formula & space group & case & theory & remark & result & measured \\
\hline
MgLaGa2 & P4/mmm & - & rev-vdW-DF2 & - & electronic density of states near the Fermi level (within about 0.2 eV) 0.481 states/eV per atom & - \\
hexagonal AlCo$_{3}$Hf$_{2}$(10-10) & P6$_{3}$/mmc, no. 194 & film thickness 8.7 Å & r2SCAN meta-GGA & doubtful: the cells may be in different spin or electronic states, so their differences needn't come from the stated change & electronic density of states near the Fermi level (within about 0.2 eV) 0.728 states/eV per atom & - \\
tetragonal Rh$_{2}$MgSrN$_{2}$ & P4/mmm, no. 123 & - & r2SCAN meta-GGA & - & electronic density of states near the Fermi level (within about 0.2 eV) 0.427 states/eV per atom & - \\
KBaTi2O6 & Pmm2 & - & GGA-PBEsol & - & electronic density of states near the Fermi level (within about 0.2 eV) 0.513 states/eV per atom; modulus of rigidity (Hill average) 76.57 GPa; Young's modulus (Voigt–Reuss–Hill average) 190.8 GPa; Poisson's ratio ν$_{H}$ in the Hill approximation 0.246; polycrystalline longitudinal sound velocity 6.772 km s⁻¹; polycrystalline shear wave velocity 3.933 km s⁻¹ & - \\
tetragonal Mo$_{4}$Ti$_{3}$ & I4/mmm, no. 139 & in the V$_{3}$Mo$_{4}$ lattice & vdW-DF & - & electronic density of states near the Fermi level (within about 0.2 eV) 1.250 states/eV per atom & - \\
tetragonal Al$_{4}$Ni$_{2}$PtCo & P4mm, no. 99 & - & r2SCAN meta-GGA & - & electronic density of states near the Fermi level (within about 0.2 eV) 0.377 states/eV per atom; DOS spin polarization near E$_{F}$ 4.93 %; modulus of rigidity (Hill average) 73.83 GPa; Young's modulus (Voigt–Reuss–Hill average) 195.2 GPa; C$_{11}$ 221.5 GPa; C$_{12}$ 158.3 GPa & - \\
cubic Ga$_{6}$NiLa$_{2}$(110) & Fm-3m, no. 225 & film thickness 9.4 Å & SOGGA & - & electronic density of states near the Fermi level (within about 0.2 eV) 0.469 states/eV per atom & - \\
monoclinic OsKOBr$_{4}$ & C2/m, no. 12 & -0.8% [001] uniaxial strain & vdW-DF-cx & - & electronic density of states near the Fermi level (within about 0.2 eV) 0.902 states/eV per atom & - \\
ZrV2N & P4/nmm & - & DFT-LDA & - & electronic density of states near the Fermi level (within about 0.2 eV) 0.845 states/eV per atom & - \\
YbRh3B2 & P6/mmm & - & GGA-PBEsol & doubtful: two programs disagree under PBEsol & electronic density of states near the Fermi level (within about 0.2 eV) 0.179 states/eV per atom & - \\
orthorhombic Al$_{5}$AuMoW & Pmm2, no. 25 & - & WC & - & electronic density of states near the Fermi level (within about 0.2 eV) 0.196 states/eV per atom & - \\
Ti3Co2Au3 & P-62m & - & HSE06 hybrid DFT & - & electronic density of states near the Fermi level (within about 0.2 eV) 0.444 states/eV per atom & - \\
AlBAsSb & Pmm2 & +3% uniaxial strain along [001] & DFT-LDA & - & electronic density of states near the Fermi level (within about 0.2 eV) 0.072 states/eV per atom & - \\
orthorhombic Sn$_{3}$Rh$_{2}$Si & Fmm2, no. 42 & - & WC & - & electronic density of states near the Fermi level (within about 0.2 eV) 0.398 states/eV per atom & - \\
hexagonal Ga$_{3}$Cu$_{2}$Sr & P6/mmm, no. 191 & in the SrPd$_{2}$Ga$_{3}$ lattice & DFT-LDA & - & electronic density of states near the Fermi level (within about 0.2 eV) 0.294 states/eV per atom & - \\
trigonal AgRh$_{3}$Ir$_{2}$ & P3m1, no. 156 & +1.5% [0001] uniaxial strain, lateral dimensions fixed & GGA-PBEsol & - & electronic density of states near the Fermi level (within about 0.2 eV) 1.256 states/eV per atom; E$_{strained}$ − E$_{unstrained}$ 3.903 meV per atom; applied uniaxial stress (σ > 0 for tension) 5.875 GPa & - \\
trigonal PbGeSi & P-3m1, no. 164 & +2.4% (0001) biaxial strain & mTASK & - & electronic density of states near the Fermi level (within about 0.2 eV) 0.421 states/eV per atom & - \\
ScNbB3 & Cmcm & - & r2SCAN meta-GGA & - & electronic density of states near the Fermi level (within about 0.2 eV) 0.279 states/eV per atom & - \\
SrAg2GeP & I4mm & - & r2SCAN meta-GGA & - & electronic density of states near the Fermi level (within about 0.2 eV) 0.203 states/eV per atom; intraband plasma frequency ω$_{p}$ (isotropic average) 4.328 eV; intraband plasma frequency ω$_{p}$ (E ∥ ab) 4.526 eV; Drude plasma frequency for light polarized along c 3.902 eV; bulk resistivity × MFP, directional mean 22.84 10⁻¹⁶ Ω m²; ab-plane ρ × λ 21.44 10⁻¹⁶ Ω m² & - \\
TiRuNi3Al3 & Amm2 & +0.8% uniaxial strain along [100] & HSE06 hybrid DFT & - & electronic density of states near the Fermi level (within about 0.2 eV) 0.354 states/eV per atom & - \\
tetragonal SnMnN$_{2}$ & I-42d, no. 122 & in the ZnSnN$_{2}$ lattice & r2SCAN meta-GGA & - & electronic density of states near the Fermi level (within about 0.2 eV) 0.075 states/eV per atom; DOS spin polarization near E$_{F}$ 79.54 %; maximum local spin moment 4.087 μ_B & - \\
AlMn$_{2}$B$_{2}$ MAB phase & Cmmm, no. 65 & +2% [001] uniaxial strain, lateral dimensions fixed & HSE06 hybrid DFT & - & electronic density of states near the Fermi level (within about 0.2 eV) 0.105 states/eV per atom; DOS spin polarization near E$_{F}$ 98.20 %; maximum local spin moment 0.634 μ_B; E$_{strained}$ − E$_{unstrained}$ 6.282 meV per atom; applied uniaxial stress (σ > 0 for tension) 11.15 GPa & unstrained AlMn2B2 (Cmmm): ordered moment 0.71 μB (for Mn, 1.6 K, neutron powder diffraction) \\
orthorhombic Pt$_{2}$Nb & Immm, no. 71 & +1% [010] uniaxial strain & r²SCAN+SOC & - & electronic density of states near the Fermi level (within about 0.2 eV) 0.527 states/eV per atom; average Fermi velocity 6.196 10⁵ m/s; E$_{strained}$ − E$_{unstrained}$ 1.122 meV per atom; applied uniaxial stress (σ > 0 for tension) 2.168 GPa & - \\
orthorhombic AlPd$_{2}$ & Cmc2$_{1}$, no. 36 & in the Au$_{2}$Al lattice & r2SCAN meta-GGA & - & electronic density of states near the Fermi level (within about 0.2 eV) 0.343 states/eV per atom & - \\
rhombohedral Al$_{2}$In$_{3}$N$_{4}$As & R3m, no. 160 & -3% (10-10) biaxial strain & HSE06 hybrid DFT & - & electronic density of states near the Fermi level (within about 0.2 eV) 0.041 states/eV per atom; E$_{strained}$ − E$_{unstrained}$ 19.92 meV per atom; mean in-plane normal stress in the tension-positive convention -6.977 GPa & - \\
trigonal PtNbS$_{3}$Se & P3m1, no. 156 & - & r²SCAN+rVV10 & - & electronic density of states near the Fermi level (within about 0.2 eV) 0.382 states/eV per atom; modulus of rigidity (Hill average) 30.34 GPa; Young's modulus (Voigt–Reuss–Hill average) 74.70 GPa; C$_{11}$ 168.6 GPa; C$_{12}$ 46.83 GPa; C$_{13}$ 18.80 GPa & - \\
Mg4PdAl & I422 & - & GGA-PBEsol & - & electronic density of states near the Fermi level (within about 0.2 eV) 0.323 states/eV per atom & - \\
Ag2AlIn & R3m & - & DFT-LDA & - & electronic density of states near the Fermi level (within about 0.2 eV) 0.307 states/eV per atom; average Fermi velocity 11.76 10⁵ m/s & - \\
tetragonal InAu$_{2}$Ni(100) & I4/mmm, no. 139 & film thickness 6.1 Å & HSE06 hybrid DFT & - & electronic density of states near the Fermi level (within about 0.2 eV) 0.328 states/eV per atom & - \\
inverse Heusler Fe2CoSi & F-43m & - & AM05 & - & electronic density of states near the Fermi level (within about 0.2 eV) 0.447 states/eV per atom; average Fermi velocity 3.782 10⁵ m/s; DOS spin polarization near E$_{F}$ 36.76 %; maximum local spin moment 2.573 μ_B & - \\
HfCo3Zn2 & P4/mmm & - & DFT-LDA & - & electronic density of states near the Fermi level (within about 0.2 eV) 0.624 states/eV per atom; maximum local spin moment 0.000 μ_B & - \\
Co4Pd3Ni3 & P3m1 & +2% uniaxial strain along [11-20], other dimensions held & HSE06 hybrid DFT & - & electronic density of states near the Fermi level (within about 0.2 eV) 0.303 states/eV per atom; DOS spin polarization near E$_{F}$ -27.53 %; maximum local spin moment 2.395 μ_B & - \\